Simulation summary

formula, space group, theory, theoretical minimum direct band gap [eV], observed
fluorite-type SiO2, Fm-3m, DFT (LDA), 1.844, "SiO2 (P42/mnm): optical gap = 8.75 eV (single crystal, 290 K, optical absorption threshold)"